{"formula": "Ga3AlP2Sb2", "sg": "Cmm2", "case": "+4.5% uniaxial strain along [001]", "xc": "SevenNet-0 (machine-learned potential)", "volume [Å³ per atom]": 25.1}
{"formula": "C6F8O4", "sg": "P-1", "case": "at 3 GPa", "xc": "vdW-DF3-opt2", "volume [Å³ per atom]": 10.2}
{"formula": "BaCa2Zn2", "sg": "Cmmm, No. 65", "xc": "GGA-PBEsol", "volume [Å³ per atom]": 31.8}
{"formula": "Mn2ZnGa", "sg": "Fm-3m", "xc": "r2SCAN+rVV10", "volume [Å³ per atom]": 14.0}
{"formula": "CsNaS", "sg": "P4/nmm, No. 129", "xc": "GGA-PBEsol", "volume [Å³ per atom]": 29.4, "experiment": "volume 30.43 Å³/atom (diffraction)"}
{"formula": "LaBi3In4O12", "sg": "Pm", "xc": "r²SCAN", "volume [Å³ per atom]": 13.9}
{"formula": "Mg3PdAu5Zn3", "sg": "Imm2", "xc": "HSE", "volume [Å³ per atom]": 16.4}
{"formula": "ScPdCu3Ni", "sg": "R3m", "case": "+0.5% biaxial strain in the (0001) plane", "xc": "GGA-PBEsol", "volume [Å³ per atom]": 13.1}
{"formula": "NbS", "sg": "P-6m2, No. 187", "case": "-2% biaxial strain in the (10-10) plane", "xc": "r²SCAN", "volume [Å³ per atom]": 15.3, "experiment": "unstrained NbS (P-6m2): volume 15.55 Å³/atom (diffraction)"}
{"formula": "In5N2PAs2", "sg": "R3m, No. 160", "case": "+2.4% biaxial strain in the (0001) plane", "xc": "PET-OMAD-S (machine-learned potential)", "volume [Å³ per atom]": 22.9}
{"formula": "NaCl-type ThN", "xc": "r²SCAN", "volume [Å³ per atom]": 17.3, "experiment": "volume 17.01 Å³/atom (diffraction)"}
{"formula": "Ba3HoPu2O9", "sg": "P-3m1, No. 164", "xc": "r²SCAN", "volume [Å³ per atom]": 16.5}
{"formula": "LaFeSnO5", "sg": "P2_12_12_1, No. 19", "xc": "r2SCAN+U+rVV10", "volume [Å³ per atom]": 13.0}
{"formula": "Ta4WN5", "sg": "P-6m2, No. 187", "xc": "OFR2", "volume [Å³ per atom]": 10.6}
{"formula": "Sr2BiBr", "sg": "R-3m", "xc": "PET-OMat-S (machine-learned potential)", "volume [Å³ per atom]": 38.9}
{"formula": "Cs3TeF8", "sg": "I-42m, No. 121", "xc": "r²SCAN", "volume [Å³ per atom]": 19.9}
{"formula": "CaRh2GaSi", "sg": "I4mm", "xc": "r²SCAN", "volume [Å³ per atom]": 17.4}
{"formula": "SbPoCl", "sg": "P6_3mc, No. 186", "xc": "r2SCAN+rVV10", "volume [Å³ per atom]": 31.8}
{"formula": "HgCu7", "sg": "Fm-3m", "xc": "OFR2", "volume [Å³ per atom]": 12.5}
{"formula": "Na2Ce3Br8", "sg": "P1, No. 1", "xc": "r2SCAN+U", "volume [Å³ per atom]": 33.3}
{"formula": "LaPd2Cu3", "sg": "Cmmm, No. 65", "xc": "r²SCAN", "volume [Å³ per atom]": 16.5}
{"formula": "MoAs2Te2", "sg": "P3m1, No. 156", "xc": "r2SCAN+rVV10", "volume [Å³ per atom]": 25.8}
{"formula": "TbSF", "sg": "P4/nmm, No. 129", "xc": "SevenNet-0 (machine-learned potential)", "volume [Å³ per atom]": 16.6, "experiment": "volume 16.55 Å³/atom (diffraction)"}
{"formula": "La2Mn2O3Te2", "sg": "I4/mmm, No. 139", "case": "-1.6% biaxial strain in the (100) plane", "xc": "r²SCAN", "volume [Å³ per atom]": 19.7}